In the laboratory, ScPt (Pm-3m, 2 atoms per cell, diffraction) shows a cell volume of 34.97 Å³. According to lab measurements, DyMg (Pm-3m, Z = 1, diffraction) has a cell volume of 54.27 Å³. According to lab measurements, Co2FeGe (Fm-3m, 16 atoms per cell) has a cell volume of 189.4 Å³. According to lab measurements, MgCr2O4 (cubic spinel, Fd-3m, 56 atoms per cell, powder XRD) has a cell volume of 578.6 Å³. In the laboratory, Ta5Si3 (I4/mcm, 32 atoms per cell, experimental value quoted from Jiang and Junru 1988) shows a cell volume of 504.1 Å³. In the laboratory, Mn2As (P4/nmm, 6 atoms per cell) shows a cell volume of 89.18 Å³. In the laboratory, GdCu5 (P6/mmm, Z = 1, diffraction) shows a cell volume of 89.56 Å³. In the laboratory, ErB3Mo (P21/m, 10 atoms per cell, diffraction) shows a cell volume of 113.1 Å³. According to lab measurements, PtSn (NiAs type, P63/mmc, 4 atoms per cell) has a cell volume of 79.05 Å³. According to lab measurements, Ba3Ta2MnO9 (P-3m1, Z = 1, 300 K, powder X-ray diffraction) has a cell volume of 209.2 Å³. In the laboratory, ZnSe (cubic, F-43m, 8 atoms per cell, 300 K) shows a cell volume of 182.1 Å³. In the laboratory, Zr (β, bcc, Im-3m, 2 atoms per cell, high-temperature phase, 867 C) shows a cell volume of 47.32 Å³. According to lab measurements, Ho2Mo2C3 (C2/m, 14 atoms per cell, diffraction) has a cell volume of 203 Å³. According to lab measurements, CuAlS2 (chalcopyrite, I-42d, 16 atoms per cell) has a cell volume of 294 Å³. In the laboratory, CeO2 (fluorite, Fm-3m, 12 atoms per cell, 90 K, synchrotron powder XRD) shows a cell volume of 157.9 Å³. In the laboratory, Tl2Ba2Ca3Cu4O12 (I4/mmm, 46 atoms per cell) shows a cell volume of 621.7 Å³.